First-principles data

According to DFT-PBE, Cr$_4$SiS$_8$ [F$\bar{4}$3m, #216] has a total magnetic moment per atom of 0.00 μ_B/atom.

According to DFT-PBEsol, h-ScN [P63/mmc] has a mean atomic volume of 13.1 Å3/atom. In experiments on ScN (Fm-3m), the volume is 10.94 Å³/atom (diffraction).

According to DFT-r2SCAN, Li$_2$MgO$_2$ [P$\bar{3}$m1, #164] has a high-frequency dielectric constant ε$_∞$ of 2.88, a wavenumber of the softest optical phonon of 309 cm-1, a top of the phonon spectrum at Γ with the LO–TO correction applied of 763 cm-1 and a dielectric factor 1/ε∞ − 1/ε0 in the Fröhlich coupling of 0.233.

According to r2SCAN+U+rVV10, TiCl3 [C2/c] has a ρ of 2.88 g/cm^3. Experiment gives TiCl3 (hexagonal) a density of 2.64 g/cm³ (298 K).